First-principles data

r²SCAN+rVV10 shifted to the HSE06 gap gives K2TbErSe4 (P2/m) a refractive index at 589 nm normal to the ab plane of 2.31, a RI at 589 nm (along b) of 2.48 and a refractive index at 589 nm for light polarized along a of 2.48.

MACE-MPA-0 (machine-learned potential) gives TaCo4 (I4/m) (remark: doubtful: it relaxed to a cell whose proportions differ from the given one's by over 8%) a B_0 of 212 GPa.

DFT (r2SCAN) gives MgRh3O6 (P2/m) a plasma energy of 2.36 eV, a r.m.s. Fermi speed of 2.49 ×10⁵ m/s, a ρ·λ of 27.9 ×10⁻¹⁶ Ω m², a ħω_p,min of 1.34 eV, a maximum plasma energy ħω_p of 3.47 eV and a ρλ product along the best axis of 18.5 ×10⁻¹⁶ Ω m².

DFT (r2SCAN) predicts that crystalline MoTiC2 on amorphous HfSiO4 with 2 O/nm² between them (remark: a learned potential made the glass) has a work function of the separated electrode of 5.193 eV and an unrelaxed work of separation of 1.508 J m⁻².

DFT (r2SCAN) predicts that Sc6Cu2O (P2_1/c) has a calculated E_g of 0.00 eV.

PET-OMAD-S+D3(BJ) (machine-learned potential) predicts that Nb2O5 (P-1) (at 12 GPa) has an average volume per atom of 10.3 Å^3/atom. As measured, Nb2O5 (C2/c) at ambient pressure has a volume of 11.91 Å³/atom (diffraction).

hybrid DFT (HSE06) gives Si on P's site in Na3BP2 (P21/c) (site 4e at 0.0 0.72 0.36) a (+1/0) level relative to the valence band maximum of 0.33 eV, a (+1/0) level's depth below the conduction band minimum of 2.28 eV, a (0/-1) level relative to the valence band maximum of 1.00 eV and a (0/-1) level's depth below the conduction band minimum of 1.61 eV.

r²SCAN+U+rVV10 gives CoHfSnO6 (P2_12_12) a formation energy of -2.19 eV/atom.

r²SCAN+rVV10 gives SrO3 (Aea2) a crystallographic density D_x of 4.03 g/cm^3, an E_compound − E_competing phases of 70 meV/atom and a cohesive energy (E_coh) of 4.19 eV/atom.

DFT (PBEsol) predicts that NaPCO (R-3) has an average volume per atom of 16.1 Å^3/atom.

hybrid DFT (HSE06) gives Pd2AuZn3 (P4/mmm) (at 2.5 GPa) (remark: without LO-TO splitting) a highest Γ-point phonon frequency of 204 cm⁻¹.

hybrid DFT (HSE06) predicts that Mg2Ge2PSb2As (C2) has an isotropic shear modulus μ (Hill approximation) of 26.22 GPa, a Hill Young's modulus E_H of 67.52 GPa, an energy relative to the composition-weighted average of Mg2Ge2PAs3 and Mg2Ge2PSb3 in their C2 forms of 22.65 meV/atom, a VRH Poisson's ratio of 0.288, a polycrystalline P-wave velocity of 4.585 km s⁻¹ and a transverse elastic wave velocity in the polycrystal of 2.502 km s⁻¹.

DFT (r2SCAN) predicts that ScPtGe (P6_3mc) has a N(E_F) of 0.52 per eV per atom.

HSE06 with spin–orbit coupling gives p-type carriers in strontium zinc silicate (P-42_1m) a thermopower at 600 K for a doping level of 1e+18 cm⁻³ of 698 μV/K, a thermopower at 600 K for a doping level of 1e+19 cm⁻³ of 499 μV/K, a thermopower at 600 K for a doping level of 1e+20 cm⁻³ of 303 μV/K and a thermopower at 600 K for a doping level of 1e+21 cm⁻³ of 124 μV/K.

DFT (r2SCAN) gives CaCuGa2Al (I-4m2) a Ca-3d N(E_F) per eV per Ca atom of 0.31, a Cu-3d N(E_F) per eV per Cu atom of 0.14, a Ga-4s N(E_F) per eV per Ga atom of 0.024, a Ga-4p N(E_F) per eV per Ga atom of 0.47 and an Al-3p N(E_F) per eV per Al atom of 0.24.

r²SCAN+rVV10 gives NH4C2HO4 (P21/c) an average partial charge on carbon by Bader partitioning of 1.74 e, an average partial charge on hydrogen by Bader partitioning of 0.54 e, an average partial charge on oxygen by Bader partitioning of -1.25 e and an average partial charge on nitrogen by Bader partitioning of -1.18 e.

DFT (r2SCAN) gives In3PAsSb (Cm) an average volume per atom of 29.6 Å^3/atom.

hybrid DFT (HSE06) gives aluminum tetraoxycarbide (Cmc2_1) (-0.5% uniaxial strain along [100]) an average volume per atom of 12.4 Å^3/atom. Experimentally, unstrained Al4CO4 (Cmc21) has a volume of 12.46 Å³/atom (diffraction).

DFT (r2SCAN) predicts that Ca3Co5AlSi6 (Pmm2) (remark: the magnetic order is undecided) has a max. atomic moment of 0.24 μB, a volume magnetization μ_0M of 0.01 T, a magnitude of the spin polarisation of the Fermi-level density of states of 11 % and a ferromagnetic stabilization energy relative to the lowest competing magnetic order of 0.0 meV per magnetic atom.

DFT (r2SCAN) predicts that CaMgGa6 (Pmm2) has a formation energy of -0.20 eV/atom.

DFT (r2SCAN) predicts that perovskite LiEuH3 has a mean onsite force constant of the lithium atoms of 78 N/m, a mean onsite force constant of the europium atoms of 76 N/m and a mean onsite force constant of the hydrogen atoms of 45 N/m.

r²SCAN with spin–orbit coupling predicts that AgGaOS (P2_1/c) (remark: The undoped crystal's own electrons and holes change the coefficient by 10 μV/K or more up to 10¹⁸ per cm³ at 900 K, and the second set's often at heavier doping and lower temperature too. Those values hang on the gap, and on giving electrons and holes the same relaxation time. r2SCAN usually makes a gap too narrow. HSE06 gives these bands a gap of 1.91 eV) has a thermopower S (undoped, best-conducting direction, 900 K) of -688 μV/K, an undoped Seebeck coefficient along the second-best conducting direction at 900 K of -350 μV/K and a thermopower S at 900 K (undoped, direction of third-highest electrical conductivity) of -312 μV/K.

DFT (r2SCAN) predicts that Ti4MnRu3 (P4/mmm) has a plasma energy of 3.66 eV, a r.m.s. Fermi speed of 4.87 ×10⁵ m/s, a ρ·λ of 19.0 ×10⁻¹⁶ Ω m², a ħω_p,min of 2.47 eV, a maximum plasma energy ħω_p of 4.12 eV and a ρλ product along the best axis of 15.0 ×10⁻¹⁶ Ω m².

r²SCAN with HSE06 band edges gives a S vacancy defect in Mg2CdS3 (Fdd2) (site 16b at 0.01 0.08 0.88) (remark: further charges may be stable) a (+2/0) level relative to the valence band maximum of 1.75 eV and a (+2/0) level's depth below the conduction band minimum of 1.82 eV.